Compound & Symmetry & Case & Theory & Surface ionization energy [eV] & experiment \\
\hline
orthorhombic ZnInF$_{3}$ & Cmcm & (021) surface, F-terminated, with InF beneath, from the bulk band edges & r2SCAN+rVV10 & 4.88 & - \\
orthorhombic ordered Mg$_{0.5}$Cd$_{0.5}$O & Pmmn & (010) surface, 4.5-Å-thick slab & DFT-r2SCAN & 5.15 & - \\
trigonal Ba$_{3}$Sc$_{2}$WO$_{9}$ & P-3m1 & (01-11) surface, O-terminated, with Ba$_{3}$O beneath, from the bulk band edges & DFT-r2SCAN & 3.82 & - \\
tetragonal zinc tin phosphide & P-4m2 & (100) surface, terminated by half a plane of SnP, with ZnP beneath, from the bulk band edges & DFT-HSE06 & 5.43 & ZnSnP2 (I-42d): surface ionisation energy = 5.2 eV \\
monoclinic ordered Mg$_{0.5}$Hg$_{0.5}$S & Cm & (010) surface, 6.2-Å-thick slab & DFT-PBEsol & 5.92 & - \\
Sr2SiO3Cl2 & I4/m & (101) surface, ending in Sr over OCl, from the bulk band edges & DFT-r2SCAN & 6.13 & - \\
rock-salt MgS & Fm-3m & (100) surface, ending in MgS over MgS, from the bulk band edges & DFT-r2SCAN & 5.63 & - \\